First-principles data

| Formula | Symmetry | Case | Functional | Cell volume per atom [A^3/atom] | experiment |
|---|---|---|---|---|---|
| InAt3 | C2/m | - | BEEF-vdW | 49.8 | - |
| NiCoPdS4 | Imma | - | r²SCAN | 15.7 | - |
| Hf2TaCN2 | I4mm | - | GGA-PBEsol | 11.3 | - |
| Sn3Ge2Si3 | P3m1 | - | GGA-PBEsol | 25.7 | - |
| ZrRh5 | Cmmm | - | MACE-MPA-0 (machine-learned potential) | 15.1 | - |
| Cr3ZnN | P-4m2 | - | r²SCAN | 12.5 | - |
| MgWO4 | Cmcm | - | SCAN | 13.0 | MgWO4 (P2/c): volume = 10.98 Å³/atom (diffraction) |
| Sc2HfAlN | P4/mmm | - | r²SCAN | 16.9 | - |
| WFe3Si2 | P4/mmm | - | r²SCAN | 11.2 | - |
| BaZrO3 | I4/mcm | - | vdW-DF3-opt1 | 14.7 | BaZrO3 (Pm-3m): volume = 14.73 Å³/atom (diffraction) |
| WMo2Te6 | P21/m | - | r2SCAN+rVV10 | 26.2 | - |
| Mo5N4 | P21/c | no spin | r²SCAN | 10.7 | - |
| SrGa3Al4 | P4/mmm | - | HSE | 20.5 | - |
| Sr2AgSn5 | I4mm | - | r²SCAN | 29.8 | - |
| ScWRh6 | P4/mmm | - | r²SCAN | 14.4 | - |
| Sr2Gd2Ge2O | I4/mmm | - | r²SCAN | 26.1 | - |